DFT results

HSE06 hybrid DFT predicts that orthorhombic BaEu₂CoO₅ in Immm, #71 has a maximum absolute local magnetic moment on Eu (atomic-sphere integration) of 5.91 Bohr magnetons and a maximum absolute local magnetic moment on Co (atomic-sphere integration) of 2.50 Bohr magnetons.

HSE06 hybrid DFT predicts that triclinic KCu₂UBr₈ in P-1, #2 has a maximum absolute local magnetic moment on U (atomic-sphere integration) of 1.93 Bohr magnetons, a maximum absolute local magnetic moment on Cu (atomic-sphere integration) of 0.27 Bohr magnetons and a maximum absolute local magnetic moment on Br (atomic-sphere integration) of 0.11 Bohr magnetons.

HSE06 hybrid DFT gives Mg3MoN3 in Cmcm a maximum absolute local magnetic moment on Mo (atomic-sphere integration) of 0.36 Bohr magnetons.

HSE06 hybrid DFT predicts that orthorhombic Sr₂CuTeS₅ in Cmc2₁, #36 has a maximum absolute local magnetic moment on Cu (atomic-sphere integration) of 0.38 Bohr magnetons and a maximum absolute local magnetic moment on S (atomic-sphere integration) of 0.12 Bohr magnetons.

HSE06 hybrid DFT predicts that monoclinic Ba₂MoF₈ in C2/m, #12 has a maximum absolute local magnetic moment on Mo (atomic-sphere integration) of 1.08 Bohr magnetons.

HSE06 hybrid DFT gives monoclinic Li₄FeNbO₆ in C2, #5 a maximum absolute local magnetic moment on Fe (atomic-sphere integration) of 4.02 Bohr magnetons and a maximum absolute local magnetic moment on O (atomic-sphere integration) of 0.12 Bohr magnetons.

HSE06 hybrid DFT predicts that monoclinic TlCaMnCl₅ in C2/c, #15 has a maximum absolute local magnetic moment on Mn (atomic-sphere integration) of 4.36 Bohr magnetons.

HSE06 hybrid DFT predicts that Nb3MoTe8 in Pm has a maximum absolute local magnetic moment on Nb (atomic-sphere integration) of 0.66 Bohr magnetons and a maximum absolute local magnetic moment on Mo (atomic-sphere integration) of 0.50 Bohr magnetons.

HSE06 hybrid DFT predicts that Ag5Cl2F5 in P-1 has a maximum absolute local magnetic moment on Ag (atomic-sphere integration) of 0.43 Bohr magnetons and a maximum absolute local magnetic moment on F (atomic-sphere integration) of 0.15 Bohr magnetons.

HSE06 hybrid DFT gives K2CaCu6O2(AsO4)4 in C2 a maximum absolute local magnetic moment on Cu (atomic-sphere integration) of 0.76 Bohr magnetons and a maximum absolute local magnetic moment on O (atomic-sphere integration) of 0.15 Bohr magnetons.

HSE06 hybrid DFT gives trigonal BaPtGeO₆ in P312, #149 a maximum absolute local magnetic moment on Pt (atomic-sphere integration) of 0.59 Bohr magnetons and a maximum absolute local magnetic moment on O (atomic-sphere integration) of 0.18 Bohr magnetons.

HSE06 hybrid DFT predicts that CaMnO3 in P6322 has a maximum absolute local magnetic moment on Mn (atomic-sphere integration) of 2.59 Bohr magnetons. In the lab, CaMnO3 (Pnma) shows an ordered moment of 2.6 μB (for Mn).